Computed values

Mn23B2C4 in Imm2 was studied in r2SCAN, where its ωp equals 0.95 eV, its root mean square (RMS) electron velocity on the Fermi surface equals 0.80 ×10⁵ m/s, its ρλ equals 46.8 ×10⁻¹⁶ Ω m², its plasma frequency along the direction where it is lowest equals 0.89 eV, its ωp,max equals 1.06 eV and its ρλ product along the best axis equals 39.8 ×10⁻¹⁶ Ω m². a Ti2CCl2 contact to 1L-MoSSe (Se side down) was studied in r²SCAN+rVV10 with HSE06 band edges (remark: this method failed a lab check: a barrier's change between two contacts, against spectra), where its Schottky barrier height for electrons equals 1.11 eV and its Schottky barrier height for holes equals 0.836 eV. Within r²SCAN+rVV10, BiN3S4Cl4 in P-1, no. 2 is found to have an energy separation between the two highest valence bands of 0.00 eV. Within r²SCAN shifted to the HSE06 gap, Ba3AgNb2O9 in C2/m is found to have a long-wavelength index of refraction of 2.25, an ε_inf of 5.06, a n(589 nm) of 2.59, a long-wavelength refractive-index anisotropy of 0.266, a birefringence at 589 nm of 0.832 and a photon energy at which the direct absorption coefficient reaches 1 μm⁻¹ of 2.26 eV. the (010) TiScN surface in Pnma, no. 62 (9.4 Å thick film) was studied in PET-OMat-S (machine-learned potential), where its E_surf equals 1.71 J m⁻². Within r²SCAN shifted to the HSE06 gap, trilithium tantalate in P2/c, no. 13 is found to have a photon energy at which the direct absorption coefficient reaches 1 μm⁻¹ of 6.37 eV, a calculated offset of the absorption onset above the band gap of 0.24 eV, a photon energy at which the direct absorption coefficient reaches 10 μm⁻¹ of 6.56 eV, a direct absorption coefficient at 589 nm of 0.00 per μm and an ideal solar cell efficiency η (thickness L = 0.5 μm, direct absorption) of 0.0 %. VNb2S4 in Pbcm, no. 57 was studied in HSE06, where its calculated smallest direct band-gap energy Eg,dir equals 0.65 eV. Within PBEsol+DMFT, MnZr3Sc3Sb2 in P-62m, no. 189 is found to have a largest screened d-shell local moment in the paramagnetic phase of 0.659 μ_B, a largest instantaneous d-electron local moment of 2.084 μ_B and a quasiparticle mass renormalization of 1.137. Within r²SCAN+rVV10, KCeGeS4 in P21 is found to have an electron effective mass mn* (density of states) of 12 m₀, an effective density of states for electrons at room temperature of 1e+21 cm^-3, an energy of the next same-spin conduction band above the lowest conduction band of 0.00 eV, an E_CBM(opposite spin) − E_CBM of 0.42 eV, a DOS effective mass m*_DOS (holes) of 15 m₀ and a valence-band effective DOS at room temperature of 1.4e+21 cm^-3. Within r²SCAN with HSE06 band edges, O vacancy in rhombohedral LaAlO3 in R-3c (in the growth that favours it most) (remark: further charges may be stable) is found to have a charge-state +2 formation energy (EF at the VB maximum) of -6.36 eV, a charge-state +1 formation energy (EF at the VB maximum) of -2.85 eV and a charge-state 0 formation energy (EF at the VB maximum) of 1.10 eV. Within r2SCAN, CeLi8O6 in R-3, no. 148 (at 300 kelvin) is found to have a frequency at 50% cumulative lattice thermal conductivity of 65 cm⁻¹ and a frequency at 90% cumulative lattice thermal conductivity of 169 cm⁻¹. Within r2SCAN, strontium selenate in I41/amd, no. 141 is found to have an electron effective mass of 0.55 m₀. half-Heusler PtMgSb was studied in LDA, where its E_f equals -0.63 eV atom⁻¹. MgCu2Rb3F9 in Cmcm, no. 63 was studied in r2SCAN, where its maximum local magnetic moment equals 0.74 μ_B, its saturation magnetization equals 0.00 T and its min(E_non-FM) − EFM equals -32 meV per magnetic atom. Within HSE06, Ta4HfBa3O15 in Pc, no. 7 is found to have a calculated band gap Eg of 3.84 eV. Within r2SCAN, Zn4PtZr5 in P4/mmm, no. 123 is found to have a product of resistivity and electron mean free path along the least favourable axis of 39.2 ×10⁻¹⁶ Ω m². tantalum oxide tribromide in C2/m, no. 12 was studied in r²SCAN+rVV10 shifted to the HSE06 gap, where its long-wavelength index of refraction equals 2.20, its ε_inf equals 4.86, its n(589 nm) equals 2.33, its long-wavelength refractive-index anisotropy equals 0.168, its birefringence at 589 nm equals 0.215 and its Abbe number (νd) equals 12. When WSe2 (P63/mmc) is measured, the volume is 20.26 Å³/atom (diffraction). 2H-tungsten(IV) selenide was studied in LDA, where its atomic volume equals 19.6 Å3/atom. Conduction-band electrons in Lu2BaO4 in Pnma, no. 62 was studied in HSE06 + spin-orbit coupling, where its Seebeck coefficient S at room temperature and doping concentration 1e+18 cm⁻³ equals -439 uV/K, its Seebeck coefficient S at room temperature and doping concentration 1e+19 cm⁻³ equals -246 uV/K, its Seebeck coefficient S at room temperature and doping concentration 1e+20 cm⁻³ equals -88 uV/K and its Seebeck coefficient S at room temperature and doping concentration 1e+21 cm⁻³ equals -19 uV/K. Within r²SCAN+rVV10, Bi4Rh3Sr2 in Fmmm, no. 69 is found to have an electronic DOS at the Fermi energy of 0.40 per eV per atom. Within r2SCAN, Ir5MoMg2B2 in P4/mbm, no. 127 is found to have an electronic density of states N(EF) with SO coupling of 0.23 per eV per atom. Within r2SCAN, Ni3ZrGe2 in P63/mmc, no. 194 is found to have an atomic volume of 13.8 Å3/atom. Within r²SCAN+rVV10 and r²SCAN, BaGaAlS4 in P4/nbm is found to have a Fröhlich α (electrons) of 1.35, a stabilisation energy of the electron polaron of 45 meV, an electron polaron mass of 0.51 m₀, a hole Fröhlich coupling constant of 2.30, an Eb (hole polaron) of 77 meV and a hole effective mass including the polaron correction of 1.9 m₀. The (010) surface of La2MoN4 in P21/c (ending in N over La and LaN2) was studied in r2SCAN, where its E_surf equals 1.02 J m⁻².